[r2SCAN] tetragonal SrNbO₂ [P4/mmm]: volume = 14.6 Å³ per atom
[HSE06] baddeleyite (zirconium dioxide), Al_Zr center (remark: the host may rearrange around Al_Zr(+1)): net spin moment (charge +1) = 2 μB
[r2SCAN] Hf2MoCu [Fm-3m]: nearest neighbours (Hf–Cu) = 2.83 Å, nearest neighbours (Hf–Mo) = 2.83 Å
[G0W0+BSE] rhombohedral cuprous cyanide (CuCN) [R3m]: binding energy of the lowest direct exciton = 1.205 eV, energy of the lowest bright exciton = 3.525 eV, refractive index at 589 nm with excitons = 2.072 [experiment: CuCN (phase not stated): refractive index = 1.8 (at 589 nm, middle principal value)]
[r2SCAN] CaPt4P2 [P42/mnm]: field gradient Vzz (Ca) = 2.31 ×10²¹ V/m², field gradient's asymmetry (Ca) = 0.71, quadrupole coupling size (Ca) = 2.28 MHz, highest NQR line (Ca) = 0.462 MHz, field gradient Vzz (P) = -0.58 ×10²¹ V/m², field gradient's asymmetry (P) = 0.09
[B1WC] tetragonal InAl₂P₂As [I-4m2]: theoretical band gap = 2.25 eV
[r2SCAN] Nb2CuSn [P4/mmm]: plasma frequency = 5.24 eV, rms Fermi velocity = 6.61 ×10⁵ m/s, resistivity times mean free path = 13.0 ×10⁻¹⁶ Ω m², lowest plasma frequency = 4.83 eV, highest plasma frequency = 5.44 eV, resistivity times mean free path along best axis = 12.9 ×10⁻¹⁶ Ω m²
[MACE-MPA-0 (machine-learned potential)] tetragonal Pb₃Zn₂S₅ [I-4m2]: volume = 28.6 Å³ per atom
[r2SCAN and r2SCAN+rVV10] tetragonal Sr₅As₃F [I4/mcm]: highest polar longitudinal frequency = 327 cm-1
[r2SCAN with spin–orbit coupling] Rb2Se2 [P-62m], electrons (remark: The undoped crystal's own electrons and holes change the coefficient by 10 μV/K or more up to 10¹⁸ per cm³ at 900 K, and the second set's often at heavier doping and lower temperature too. Those values hang on the gap, and on giving electrons and holes the same relaxation time. r2SCAN usually makes a gap too narrow. HSE06 gives these bands a gap of 1.74 eV): highest power factor over relaxation time (300 K) = 21 ×10¹⁰ W/(m K² s), highest power factor over relaxation time (600 K) = 53 ×10¹⁰ W/(m K² s), highest power factor over relaxation time (900 K) = 83 ×10¹⁰ W/(m K² s)
[MACE-MPA-0 (machine-learned potential)] tetragonal AgCuZnGeTe₄ [I-4], (001)-plane biaxial strain: +1.5%: lowest optical phonon at the zone centre (negative if imaginary) = 40.00 cm⁻¹
[r2SCAN] hexagonal MnIrGe [P-62m]: mean Bader basin volume (Mn) = 11.2 Å³, mean Bader basin volume (Ir) = 19.7 Å³, mean Bader basin volume (Ge) = 14.2 Å³
[r2SCAN+rVV10] amorphous Si₃₁C₄₃H₂₆ (at.%, ρ = 2.373 g/cm³) (remark: a learned potential made the glass): electronic dielectric constant = 6.02, static dielectric constant = 8.71
[r2SCAN with spin–orbit coupling] cubic chromium mononitride: magnetic anisotropy constant = 0.31 MJ/m³, magnetic anisotropy energy = 0.035 meV per magnetic atom
[r2SCAN] antiperovskite Fe₃RhN: plasma frequency = 3.35 eV, rms Fermi velocity = 2.82 ×10⁵ m/s, resistivity times mean free path = 14.2 ×10⁻¹⁶ Ω m², spin polarisation of current = -10 %
[r2SCAN] trigonal Ti₃TaAl₂(0001) [P-3m1], top layer a half-occupied layer of Ti, then Al: outer atoms move out from slab middle (Ti) = -0.19 Å
[HSE06] LiCmCu2P2 [P-3m1]: theoretical gap of one spin = 0.41 eV
[r2SCAN] orthorhombic Ba₂Pd₂Pt [Immm]: mean Bader charge (Ba) = 1.21 e, mean Bader charge (Pd) = -0.69 e, mean Bader charge (Pt) = -1.03 e
[r2SCAN+rVV10] C9H19O4PSi [P21]: mean Bader basin volume (H) = 6.6 Å³, mean Bader basin volume (Si) = 4.4 Å³, mean Bader basin volume (C) = 12.3 Å³, mean Bader basin volume (P) = 3.8 Å³, mean Bader basin volume (O) = 16.3 Å³
[r2SCAN] monoclinic Ni₂NbPO₇ [Cm] (remark: not the ground state): net moment = 0.36 μB per atom
[r2SCAN] orthorhombic VCr₂Ga [Ama2]: rms displacement at 298 K (Ga, a) = 0.070 Å, rms displacement at 298 K (Ga, b) = 0.071 Å, rms displacement at 298 K (Ga, c) = 0.068 Å
[r2SCAN] hexagonal ScCo₃Ru₃P₄ [P-6m2]: log moment slope with log volume = 4.41, hydrostatic bulk modulus = 229 GPa
[r2SCAN+rVV10+SOC] ZrTi2VSi8 [Amm2], neutral Si vacancy (next to 4 Si, 2 Ti and 2 V), 36-atom cell, from the pure elements (remark: doubtful: it includes the strain energy of another functional's geometry): defect formation energy = 0.74 eV
[r2SCAN+rVV10] monoclinic RbKMoSe₄ [P2₁/m]: electrons per atom (filled shells, Rb 4p) = 6.0, band centre from the valence band top (filled shells, Rb 4p) = -10.53 eV, electrons per atom (filled shells, K 3p) = 6.0, band centre from the valence band top (filled shells, K 3p) = -13.31 eV, electrons per atom (filled shells, Mo 4d) = 5.0, electrons per atom (filled shells, Se 4p) = 4.6
[r2SCAN+U] rhombohedral FePdF₆ [R-3]: bulk modulus = 35 GPa
[r2SCAN with HSE06 band edges] kyawthuite (bismuth antimonate) [C2/c], N_O center, 8f (0.19, 0.46, 0.68), growth conditions giving the lowest defect formation energy: formation energy with Fermi level at valence band top (charge +1) = 2.04 eV, formation energy with Fermi level at valence band top (charge 0) = 3.29 eV, formation energy with Fermi level at valence band top (charge -1) = 5.37 eV
[PET-OMat-S+D3(BJ) (machine-learned potential)] beta-molybdenum disilicide, (10-10)-plane biaxial strain: +2.4% (remark: without LO-TO splitting): top optical phonon = 403 cm⁻¹ [experiment: unstrained MoSi2 (I4/mmm): highest zone-centre phonon = 440 cm⁻¹ (Raman scattering)]
[r2SCAN] monoclinic SrZnSi [C2/m]: colour CIELAB (L*) = 77, colour CIELAB (a*) = 1, colour CIELAB (b*) = -3, colour CIELAB (C*) = 3
[r2SCAN+rVV10] tetragonal Ba₂Ca₂BiAsO [I4mm], temp. 600 K: frequency below which heat is carried in 100 nm grains (50%) = 47 cm-1, frequency below which heat is carried in 100 nm grains (90%) = 206 cm-1
[r2SCANh] orthorhombic Mg₅Te₄S [Immm]: energy of formation = -1.12 eV per atom
[SevenNet-0 (machine-learned potential)] tetragonal K₂BrClF₂ [I4mm]: volume = 24.6 Å³ per atom
[r2SCAN+rVV10] tetragonal Bi₂Cu₂ScO₄S₂ [I4/mmm]: states at the Fermi level per eV per atom of its element (Bi 6s) = 0.027, states at the Fermi level per eV per atom of its element (Bi 6p) = 0.018, states at the Fermi level per eV per atom of its element (Cu 3d) = 0.48, states at the Fermi level per eV per atom of its element (Sc 3d) = 0.007, states at the Fermi level per eV per atom of its element (O 2p) = 0.025, states at the Fermi level per eV per atom of its element (S 3p) = 0.62